Within DFT-PBEsol, BeTe (F-43m) (-1% uniaxial strain along [111]) is found to have a volume per atom of 21.9 Å³ per atom.
Ra<sub>2</sub>IrH<sub>4</sub> (Immm) was studied in DFT (r2SCAN), where its volume per atom equals 20.9 Å³ per atom.
Within r2SCAN+rVV10, MgScTi<sub>2</sub>O<sub>6</sub> (R3) is found to have a volume per atom of 10.5 Å³ per atom.
Cu2ZnHfTe4 (P-42m) was studied in r2SCAN+rVV10, where its volume per atom equals 27.3 Å³ per atom.
vanadium pentoxide (I4<sub>1</sub>) was studied in DFT (r2SCAN), where its volume per atom equals 23.4 Å³ per atom. Experiment gives V2O5 (Pmmn) a volume of 12.65 Å³/atom (diffraction).
Li<sub>4</sub>Zn<sub>4</sub>PN<sub>3</sub> (P-43m) was studied in DFT-PBEsol, where its volume per atom equals 11.0 Å³ per atom.
Within r2SCAN+U, CoMnO<sub>3</sub>(OH) (P2<sub>1</sub>) is found to have a volume per atom of 7.9 Å³ per atom.
LiCuBe (Imma) was studied in DFT-PBE, where its volume per atom equals 11.7 Å³ per atom.